Within r2SCAN, Cs15Bi(PO4)4Se4 (P1) is found to have a net spin moment of 0.00 μB per atom.
Holes in Ba2GaSbO (P21/m) was studied in HSE06+SOC, where its Seebeck coefficient S at T = 900 K and doping concentration 1e+18 cm⁻³ equals -68 μV K⁻¹, its Seebeck coefficient S at T = 900 K and doping concentration 1e+19 cm⁻³ equals 301 μV K⁻¹, its Seebeck coefficient S at T = 900 K and doping concentration 1e+20 cm⁻³ equals 243 μV K⁻¹ and its Seebeck coefficient S at T = 900 K and doping concentration 1e+21 cm⁻³ equals 69 μV K⁻¹.
Within TM, BaMg6Cu2Au2 (Amm2) (remark: doubtful: it includes the strain energy of another functional's geometry) is found to have an E_form of -0.20 eV atom⁻¹.
Within LDA, AgRu (P4/mmm) (remark: doubtful: it includes the strain energy of another functional's geometry) is found to have an E_form of 0.68 eV atom⁻¹.
Within r2SCAN, carbon replacing silicon at the interface between type-A NiSi2(111) and Si(111) (at a coverage of 1.95 × 10¹⁴ atoms cm⁻²) (remark: another sort of site lies lower; a lone dopant may differ; an idealized interface; this method failed its lab check) is found to have an n-type SBH of 0.61 eV and a hole Schottky barrier height of 0.17 eV.
LaGd3O4Br4 (Amm2) was studied in r²SCAN+rVV10, where its energy above the convex hull equals 8 meV per atom, its cohesive energy (E_coh) equals 6.11 eV atom⁻¹ and its crystal density equals 6.71 g cm⁻³.
In2O3-ZnO-WO3 glass (molar ratio 69.5:20.3:10.2) was studied in r²SCAN+rVV10 (remark: a learned potential made the glass), where its cv (harmonic, 500 K) equals 0.418 J/(g K) and its cv (harmonic, 600 K) equals 0.429 J/(g K).
A F atom occupying a Se lattice site (F_Se) in Ge4Se9 (Pca21) (Wyckoff 4a (0.15, 0.34, 0.48), at the chemical potential limit that most favors the defect) was studied in r²SCAN+rVV10 with HSE06 band edges, where its E_form at the VBM (q = +1) equals 0.40 eV, its E_form at the VBM (q = 0) equals 1.37 eV and its E_form at the VBM (q = -1) equals 2.41 eV.
LiBeAs (P4/nmm) (-3% (100) biaxial strain) was studied in PET-OMat-S (machine-learned potential), where its strain energy Es equals 11.82 meV per atom and its average of the two in-plane principal stresses (tension taken as positive) equals -4.558 GPa.
Within r²SCAN with HSE06 band edges, Pm on Ca's site in Ca5Ge3O11 (P-1) (site 2i at 0.29 0.7 0.0, in the growth that favours it most) is found to have a formation energy ΔEf with the Fermi level at the center of the bandgap of -0.92 eV.
Within HSE06+SOC, electrons in BaLaAuSe2S (Cmcm) is found to have a maximum power factor divided by relaxation time at room temperature with a Seebeck coefficient magnitude of at least 100 μV/K of 4.2 ×10¹⁰ W/(m K² s).
TlScS2 (P63/mmc) was studied in r2SCAN, where its percentage change in lattice constant a for a volume change of 1% equals 0.35 and its percentage change in lattice constant c for a volume change of 1% equals 0.30.
Within HSEsol, ReSSe (I-4m2) is found to have a theoretical maximum gap around the Fermi energy of 0.962 eV and a theoretical E_LUMO − E_HOMO of 0.962 eV. Measurements on ReSSe (alloy, P-1) find an optical gap of 1.39 eV (exciton peak in optical absorption).
Within r²SCAN+rVV10, Cs5GeAs3 (Pnma) is found to have an energy separation ΔE to the next valence band of 0.00 eV.
Y3In2Te6 (R-3m) was studied in vdW-DF-cx, where its atomic volume equals 32.6 A^3/atom.
Within PBEsol, In2AlP3 (Cm) (remark: without LO-TO splitting) is found to have a highest phonon wavenumber at q = 0 (without LO–TO splitting) of 392 cm⁻¹.